Computed values

Q: What does r²SCAN give for Cu2MoRu (P4/mmm)?
A: The bulk modulus B is 227 GPa.

Task: estimate the r²SCAN result for PdPt4InSi (P4/mmm).
Answer: r2SCAN square-wire resistivity ρ (w = 8 nm, T = 300 K) 23.2 μΩ·cm

Task: estimate the r²SCAN+rVV10 result for AuScF8 (C2/m).
Answer: formation energy from the elements -2.28 eV/atom

Task: estimate the r²SCAN+rVV10 result for the (211) surface of SrPd3O4 (Pm-3n) (another cut).
Answer: surface energy 1.95 J m⁻²

Task: estimate the GGA-PBEsol result for CaF2 (Fm-3m) (-1.5% biaxial strain in the (001) plane, other dimensions held).
Answer: mean nearest-neighbour (NN) spacing 2.326 Å, shortest F–neighbor distance in the first coordination shell 2.326 Å and d_max from F to its first coordination shell 2.326 Å

Q: What does WC give for HfTaC2 (P4/nmm)?
A: The N(E) within ~0.2 eV of EF is 0.262 states/eV per atom.

Task: estimate the HSE result for Li4CdSb2 (Pmn21).
Answer: theoretical minimum direct energy gap 1.32 eV

Task: estimate the r²SCAN result for SmPaP2 (R-3m).
Answer: atomic volume 23.2 Å3/atom

Q: What does GGA-PBEsol give for LiPt2 (Fd-3m) (remark: doubtful)?
A: The Grüneisen parameter at 300 K is 1.680.

Q: What does r²SCAN+rVV10 give for PaSbTe (P4/nmm) (no spin)?
A: The atomic volume is 27.6 Å3/atom.

Q: What does r²SCAN+U give for Sr2TiVO6 (P4/mmm)?
A: The formation energy from the elements is -3.19 eV/atom.

Task: estimate the r²SCAN result for Ba2SnNbO6 (Fm-3m).
Answer: largest atomic magnetic moment 0.44 Bohr magnetons, Js 0.00 T and energetic preference for ferromagnetism over the lowest-lying alternative ordering -16 meV per magnetic atom

Q: What does r²SCAN give for Zr3Cd2 (I4/mmm) (remark: the magnetic order is undecided)?
A: The net spin moment is 0.15 μB/atom.

Q: What does r²SCAN+U+rVV10 fit to orders give for RbMnBr3 (P63/mmc)?
A: The Weiss temperature θ from a fit to spin-configuration energies is -110 K.

Q: What does rVV10 give for ZrO2 (P42/nmc) (+1% biaxial strain in the (001) plane)?
A: The theoretical bandgap energy is 3.79 eV.
Experimentally, unstrained ZrO2 (tetragonal, P42/nmc) has a band gap of 5.8 eV.

Task: estimate the GGA-PBE result for Zr5Si3C (P63/mcm).
Answer: net spin moment 0.00 μB/atom

Q: What does r²SCAN give for PbB2O4 (Pbcn)?
A: The r2SCAN full-QHA average linear CTE at 300 K is 18.3 ppm/°C, the fraction of the positive contribution to thermal expansion canceled by modes with negative Grüneisen parameters at 300 K (r2SCAN) is 0.0 %, the lowest principal thermal expansivity at 300 K from r²SCAN is -5.9 ppm/°C and the largest principal value of the r²SCAN thermal expansion tensor at 300 K is 55.4 ppm/°C.

Q: What does r²SCAN give for LiCuAuSi (F-43m)?
A: The formation energy from the elements is -0.23 eV/atom.

Q: What does r²SCAN give for the (100) surface of CsCl-type OsAl?
A: The E_vac − EF is 4.10 eV.

Q: What does r²SCAN give for Au2Be (I4/mmm)?
A: The density is 15.55 g cm⁻³, the atomization energy per atom is 3.67 eV/atom and the density of states at the Fermi level is 0.23 per eV per atom.

Q: What does GGA-PBEsol give for Li2ZrN2 (P-3m1) (-1% uniaxial strain along [11-20])?
A: The a-axis lattice constant is 3.254 Å, the c-axis lattice parameter is 5.434 Å, the density is 4.462 g cm⁻³, the mean nearest-neighbour (NN) spacing is 2.092 Å, the shortest N–neighbor distance in the first coordination shell is 2.058 Å and the d_max from N to its first coordination shell is 2.239 Å.
Measurements on unstrained Li2ZrN2 (P-3m1) find a = 3.285, c = 5.461 Å (powder diffraction).

Task: estimate the HSE result for O3-type KCrO2.
Answer: band gap narrowing due to parallel spin alignment (HSE06) 0.73 eV and HSE06 energy gap of the FM spin configuration 4.06 eV

Task: estimate the PBEsol+D3 result for zinc-blende AlP (at 4 GPa).
Answer: atomic volume 19.4 Å3/atom

Q: What does vdW-DF-cx give for NiAs-type SnCu?
A: The min. optical phonon freq. at Γ (imag. as negative) is 112.8 cm^-1.

Task: estimate the PBEsol+DMFT at 600 K result for YNi4Sn (F-43m) (double counting: following, kelvin: 600).
Answer: spectral weight on magnetic ions normalised to the total at the poorer edge of the DMFT energy gap, assigned 0 if there is no gap or a broad band sets it 0.0 %

Task: estimate the r²SCAN result for SrMnCoGe2 (P4/nmm).
Answer: largest atomic magnetic moment 3.69 Bohr magnetons, Js 0.00 T, modulus of the electron spin polarization P(EF) 0.0 % and energetic preference for ferromagnetism over the lowest-lying alternative ordering -92 meV per magnetic atom

Task: estimate the rev-vdW-DF2 result for PbGeS2 (P21/m).
Answer: atomic volume 23.7 Å3/atom

Task: estimate the PBEsol with the coupling to phonons result for Ta2Te (P4/nmm).
Answer: Sommerfeld constant γ 12.69 mJ/(mol K²)

Task: estimate the r²SCAN+rVV10 result for a two-dimensional crystal of InGaSe2 (Cm) (3 layers).
Answer: cleavage energy 0.38 J m⁻²

Q: What does PBEsol give for HfO2: monoclinic HfO2 with 1 N and 1 H added, structure 05db5f?
A: The E − E_initial is -1.22 eV.

Task: estimate the r²SCAN+rVV10 result for RbLuMnTe3 (Cmcm).
Answer: theoretical minimum direct energy gap 1.78 eV

Task: estimate the rev-vdW-DF2 result for Hf2PtSi (Amm2).
Answer: net spin moment 0.00 μB/atom